Calculated properties

PBE0@PBE predicts that alpha-GeTe (R3m, no. 160) ((0001) biaxial strain, ε = +2%) has a calculated smallest direct gap of 1.542 eV.

r2SCAN+U predicts that MnLiBr₃ (R-3, no. 148) has a volume of 25 Å³ per atom.

LDA predicts that Zr2HfCN2 (I4/mmm) has a density of states within about 0.2 eV of the Fermi level of 0.252 states/eV per atom.

r2SCAN predicts that Co₂PaSi₂ (P4/nmm, no. 129) has a volume of 14 Å³ per atom.

PBE force theorem, Monte Carlo gives Be₃NiMn₂ (P6₃/mmc, no. 194) (transition: Néel) a Néel temperature by the force theorem of 996 K.

PBE gives FeVO4 (Cmcm) a density of 3.84 g/cm³ and a cohesive energy of 5.66 eV/atom. As measured, FeVO4 (P-1) has a density of 3650 kg/m³.

LDA predicts that ordered Sc₀.₇₅In₀.₂₅N (R-3m, no. 166) has a hole mass (harmonic mean over directions) of 0.388 m_e.

PET-OMAD-S+D3(BJ) (machine-learned potential) gives beta-cristobalite SiO₂ (I-42d, no. 122) (uniaxially strained by +2% along [001]) a mean lattice thermal conductivity at 300 K of 14.95 W/(m K), a lattice thermal conductivity across the c axis at 300 K of 15.23 W/(m K), a lattice thermal conductivity along the c axis at 300 K of 14.38 W/(m K) and a mean lattice thermal conductivity at 300 K with a single isotope of each element of 14.97 W/(m K). When unstrained SiO2 (P3121) is measured, the thermal conductivity is 10.8 W/(m K) (along c, 295 K, beam-offset square-pulsed source thermoreflectance). When unstrained SiO2 (amorphous, fused silica) is measured, the thermal conductivity is 1.4 W/(m K) (bulk). When unstrained SiO2 (quartz, P3121) is measured, the thermal conductivity is 6.7 W/(m K) (single crystal, in the basal plane, 298 K).